Calculated properties

Mg3Ag (space group P63/mmc)
functional: r2SCAN
average volume per atom: 19.8 A^3/atom

BaSrNb2O6 (space group P4/mmm)
functional: r2SCAN
volumetric mass density: 6.25 g/cm³
ΔE vs. competing phases: 1 meV per atom
E_coh: 6.48 eV/atom
density of states at the Fermi level: 0.25 per eV per atom

Ca2TiReO6 (space group P21/c)
functional: r2SCAN
volumetric mass density: 5.96 g/cm³

NaI3Br3 (space group P1)
functional: r2SCAN+rVV10
net magnetic moment μ: 0.00 Bohr magnetons per atom

CsPbBr3 (space group P63/mmc)
functional: r2SCAN+rVV10
remark: without LO-TO splitting
top zone-centre optical mode: 151 1/cm

rock-salt CaS (space group Fm-3m)
functional: PBE
harmonic mean of the directional hole effective masses: 0.489 m₀

Ra3BaAs2 (space group P-3m1)
functional: r2SCAN
E_f: -0.99 eV/atom

TaVCN (space group P3m1)
functional: MACE-MPA-0 (machine-learned potential)
C44: 50.58 GPa
highest phonon frequency at q = 0 for the cell used in the calculation: 532.9 1/cm
ν (Hill average): 0.338
longitudinal sound velocity vl (polycrystalline): 6.291 km s⁻¹
aggregate shear-wave velocity VS: 3.110 km s⁻¹
elastic-constant Debye temperature TD: 478.8 K

delafossite CuRhO2 (space group R-3m), -0.8% biaxial strain in the (0001) plane
functional: MACE-MPA-0+D3(BJ) (machine-learned potential)
average volume per atom: 11.8 A^3/atom
experiment: unstrained CuRhO2 (R-3m): volume = 11.71 Å³/atom (diffraction)

URh2GaSi (space group P4/nmm)
functional: r2SCAN
largest site-resolved magnetic moment: 2.19 Bohr magnetons
magnetisation μ0M: 0.00 T
unsigned degree of spin polarisation at EF: 0.0 %
E(lowest non-FM order) − E(FM): -42 meV per magnetic atom

LaCrSbO6 (space group P2/c)
functional: r2SCAN+U
remark: the magnetic order is undecided
net magnetic moment μ: 0.22 Bohr magnetons per atom

LiMnF4 (space group P21/c)
functional: r2SCAN+U
volumetric mass density: 3.50 g/cm³

NbC (space group P-6m2), in the unit cell of NbN
functional: PBEsol
basal-plane ρλ: 6.505 10⁻¹⁶ Ω m²
product of resistivity and electron mean free path along the c direction: 7.109 10⁻¹⁶ Ω m²

MnTeO5 (space group P-1)
functional: r2SCAN+U
largest site-resolved magnetic moment: 2.49 Bohr magnetons
magnetisation μ0M: 0.00 T
E(lowest non-FM order) − E(FM): -1 meV per magnetic atom

GdNiO3 (space group Pnma)
functional: r2SCAN
remark: the magnetic order is undecided
largest site-resolved magnetic moment: 6.86 Bohr magnetons
magnetisation μ0M: 1.74 T
unsigned degree of spin polarisation at EF: 100 %
E(lowest non-FM order) − E(FM): 1 meV per magnetic atom
experiment: saturation moment per atom = 1.5 μB (powder, in a saturating field, 2 K, magnetization to 14 T)

Fe2V4O13 (space group P-1)
functional: PBEsol
average volume per atom: 18.8 A^3/atom
experiment: Fe2V4O13 (P21/c): volume = 14.63 Å³/atom (153 K, diffraction)

InAlN2 (space group R3m), under biaxial strain of -0.8% in the (0001) plane
functional: PBEsol
lowest ω_opt(Γ) (< 0 if imaginary): 137.0 1/cm
mean phonon thermal conductivity κph at a temperature of 300 K: 86.41 W/m-K
300 K lattice thermal conductivity (LTC) transverse to the c axis: 96.74 W/m-K
lattice thermal conductivity κL along c at 300 K: 65.75 W/m-K
isotropic average of the lattice thermal conductivity tensor at 300 K in the absence of isotopic disorder: 87.29 W/m-K

Ga5As2Sb3 (space group R3m), +3% strain along [0001], no Poisson relaxation
functional: r2SCAN+D3(BJ)
computed electronic band gap: 0.00 eV

Fe3CoB2 (space group Fmm2)
functional: PET-OMat-S (machine-learned potential)
E_f: -0.30 eV/atom

Cs3Li3As2 (space group R-3m)
functional: HSE06
computed electronic band gap: 1.66 eV

Mn2ZrSn (space group Fm-3m), double counting: fixed, kelvin: 600
functional: PBEsol+DMFT at 600 K with a fixed double counting
magnetic-ion contribution to the states at the poorer edge of the DMFT gap (0 if there is no gap or a wide band sets it): 0.0 %

Ge3Si (space group P-4m2), under biaxial strain of +1.5% in the (001) plane
functional: GFN1-xTB (tight binding)
computed electronic band gap: 0.17 eV

RbAu2As (space group I41/amd)
functional: r2SCAN
volumetric mass density: 6.85 g/cm³
E_coh: 2.99 eV/atom

Sr2NiRuO6 (space group I4/m)
functional: r2SCAN+U
volumetric mass density: 5.96 g/cm³
density of states at the Fermi level: 0.48 per eV per atom

Er3GaS6 (space group Cmc21)
functional: HSE06
remark: 4f levels left out
computed Eg^dir: 3.10 eV
experiment: band gap = 3.08 eV (powder, optical absorption edge)

CdZnCl4 (space group C2/m), sheet, 2 layers
functional: PBE+D3(BJ)
cleavage energy: 0.21 J m⁻²

delafossite YCuO2 (space group R-3m)
functional: the Bethe-Salpeter equation (on r2SCAN's bands)
Eb^BSE (lowest singlet exciton): 0.557 eV

YReC (space group P42/mmc)
functional: r2SCAN+rVV10
solar absorptance of a flat surface: 38 %
plasmonic figure of merit −ε′/ε″ at 633 nm: 0.64
R(633 nm): 66 %
T_vis (daylight, 10 nm thick film): 30 %
variation of reflectance R with polarisation at 633 nm: 22 points
imaginary part of the interband dielectric function averaged over 800–2500 nm: 39.5

(100)-oriented GaAl2As3 surface (space group Imm2), 6.0-Å-thick slab
functional: HSE06
computed direct band gap: 1.281 eV

LuCuSe2 (space group P3m1)
functional: HSE06
computed Eg^dir: 2.42 eV

MoTc2Ge (space group P42/mmc)
functional: r2SCAN
average volume per atom: 14.5 A^3/atom

MoSSe (space group P63mc), 2D slab, 1 monolayer
functional: SevenNet-l3i5+D3(BJ) (machine-learned potential)
cleavage energy: 0.51 J m⁻²